Compound	Space group	Theory	Estimated Ce³⁺ 5d→4f emission energy [eV]
ordered Li3Ba0.5Ca1.5PN4	No. 14	an estimate of Ce³⁺'s light (r²SCAN+U ΔSCF and a learned potential's force constants, scaled to measurement)	1.15
LaAl(BO3)2	No. 148	an estimate of Ce³⁺'s light (r²SCAN+U ΔSCF and a learned potential's force constants, scaled to measurement)	3.76
BaLuGaSe4	Pnma	an estimate of Ce³⁺'s light (r²SCAN+U ΔSCF and a learned potential's force constants, scaled to measurement)	2.42
SrAl2O4	No. 5	an estimate of Ce³⁺'s light (r²SCAN+U ΔSCF and a learned potential's force constants, scaled to measurement)	3.45